First-principles data

When Li3CuSe2 [Ibam, orthorhombic] is calculated with r²SCAN, the energy above hull is 38 meV/atom, the cohesive energy is 3.35 eV/atom and the density is 3.61 g/cm³.
When melt-quenched amorphous AsTeSe (atomic ratio As:Te:Se = 5:45:50) is calculated with r2SCAN+rVV10 (remark: a learned potential made the glass; this method failed its lab check; its conductivities tend to be low), the Allen-Feldman thermal conductivity (600 K) is 0.139 W/(m K).
When La3CuAl4 [Pmmn, orthorhombic] is calculated with r²SCAN, the field gradient Vzz (Cu) is -2.19 ×10²¹ V/m², the field gradient's asymmetry (Cu) is 0.71, the quadrupole coupling size (Cu) is 11.7 MHz and the highest NQR line (Cu) is 6.31 MHz.
When Rh5Ir4 [I4/mmm, tetragonal] is calculated with r²SCAN, the mean interband ε2 from 800 to 2500 nm is 71.
When CdS [R3m, rhombohedral] is calculated with r2SCAN + SOC, the undoped Seebeck coefficient (a, 900 K) is -634 μV/K and the undoped Seebeck coefficient (c, 900 K) is -697 μV/K.
When amorphous As41Ge28Te24Se7 is calculated with r2SCAN+rVV10 (remark: a learned potential made the glass), the density is 5.14 g/cm³.
When Ca3HfNb3N8 [R-3m] is calculated with r²SCAN, the quadrupole coupling size (Hf) is 416 MHz, the highest NQR line (Hf) is 89.1 MHz, the field gradient Vzz (Nb) is 5.45 ×10²¹ V/m², the field gradient's asymmetry (Nb) is 0.21, the quadrupole coupling size (Nb) is 42.1 MHz and the highest NQR line (Nb) is 7.00 MHz.
When Cu5SiAsS7 [P2_1, monoclinic] is calculated with r²SCAN, the magnetic moment is 0.00 μB per atom.
When P4/nmm CaHI(001) on P63/mmc WSe2(0001) is calculated with r2SCAN+rVV10, the work of separation is 0.25 J/m², the shortest distance across is 3.88 Å and the interface dipole is 0.01 eV.
We ran PBEsol on PbGe8Si3 [P3m1, trigonal] and found that its lowest optical phonon at the zone centre (negative if imaginary) is 29.00 cm⁻¹.
When the VOF3 homobilayer is calculated with r2SCAN+rVV10, the work of separation is 0.231 J/m², the shear stiffness is 37.6 GPa/nm and the gap between the layers' outermost nuclei is 1.016 Å.
We ran r²SCAN on La2CoIrGe2 [P-4m2] and found that its volume is 21.7 Å³ per atom.
When SrLaGa4 [P6/mmm, hexagonal] is calculated with r²SCAN, the resistivity times mean free path along worst axis is 115 ×10⁻¹⁶ Ω m².
When Sr2MnTiO6 [Fm-3m] is calculated with r2SCAN+U, the calculated band gap is 1.63 eV.
We ran r2SCAN+U+rVV10 on Co(OH)2 [C2/m] and found that its energy above hull is 12 meV/atom and its density is 3.79 g/cm³. In the lab, Co(OH)2 (β, C6 type, P-3m1) shows a density of 3.81 g/cm³.
We ran r²SCAN on Hf2Zr5B4N4 [R-3m] and found that its energy above competing phases is 73 meV/atom, its cohesive energy is 7.10 eV/atom and its states at Fermi level is 0.41 per eV per atom.
When the (0001) surface of hexagonal GeSb2Te4 [R-3m] (ending in Te over Sb, from the bulk band edges) is calculated with HSE06, the surface ionization energy is 4.65 eV.
We ran r²SCAN on a (0001)-oriented YScAg2Sn2 surface [P3m1, trigonal] (terminated by a half-occupied layer of Y, with Sn beneath) and found that its work function is 2.62 eV.
We ran PBEsol+SOC on NiAu [R-3m, rhombohedral] (constrained to the PtAu lattice) and found that its magnetic moment is 0.26 μB per atom.
When Y3BiO7 [Cmcm, orthorhombic] is calculated with r²SCAN, the energy above hull is 11 meV/atom, the cohesive energy is 6.12 eV/atom, the density is 6.42 g/cm³ and the formation energy with spin-orbit coupling is -2.944 eV/atom.
When Mg7BeSe8 [P3m1, trigonal] is calculated with PBEsol, the mean electronic relative permittivity is 4.938, the mean lattice thermal conductivity at 300 K is 8.746 W/(m K), the lattice thermal conductivity across the c axis at 300 K is 8.553 W/(m K), the lattice thermal conductivity along the c axis at 300 K is 9.131 W/(m K), the mean lattice thermal conductivity at 300 K with a single isotope of each element is 9.182 W/(m K) and the long-wavelength refractive index (mean over directions) is 2.222.
When ThHfN2 [R-3m, rhombohedral] is calculated with r2SCAN, from the Fermi surface, the mean plasma frequency is 4.75 eV.
We ran r2SCAN+rVV10 on GaPO4(01−12) covered by CuAu(101) and found that its spacing is 1.93 Å.
When La2Se3 [R-3c, rhombohedral] is calculated with optB88-vdW, the volume is 33.9 Å³ per atom.
We ran r²SCAN on CoRuAlGe [F-43m, cubic] and found that its interband ε2 (3 eV) is 13 and its interband ε2 (5 eV) is 5.5.
We ran r²SCAN on hexagonal CoNiP [P-62m] and found that its bulk modulus is 237 GPa.
We ran r2SCAN+rVV10 on Cu2CdGeTeSe3 [Cm, monoclinic] (at T = 300 K) and found that its median free path (heat carriers) is 120 nm, its median speed (heat carriers) is 2.0 km/s and its median lifetime (heat carriers) is 51 ps.
We ran r²SCAN on La3Y2Ta2O12 [Cm, monoclinic] (remark: doubtful: a missing or small moment may come from starting with too little spin, or none) and found that its calculated band gap is 0.00 eV.
We ran r2SCAN+rVV10 on a Pb(111) contact to 1L-SnS2 and found that its unrelaxed work of separation is 0.508 J/m², its spacing is 2.99 Å, its work function of the contact is 3.89 eV and its change of vacuum level on adding the sheet is 1.21 eV.
We ran r²SCAN on Y2Mg3Ru2 [C2/m, monoclinic] and found that its resistivity times mean free path along worst axis is 25.6 ×10⁻¹⁶ Ω m².
When NaGdO2 [I4_1/amd, tetragonal] is calculated with r²SCAN, the volume is 14.1 Å³ per atom. Experimentally, it has a volume of 14.28 Å³/atom (diffraction).
We ran r²SCAN on W2Ir3Zn [P4/mmm] (remark: metallic, and in good metals electrons carry most of the heat) and found that its electronic thermal conductivity by Wiedemann Franz at 300 K is 80 W/(m K), its bulk over shear modulus is 1.83, its longitudinal sound speed is 5.16 km/s, its transverse sound speed is 2.90 km/s, its mean sound speed is 3.23 km/s, its Debye temperature is 394 K and its minimum lattice thermal conductivity is 1.0 W/(m K).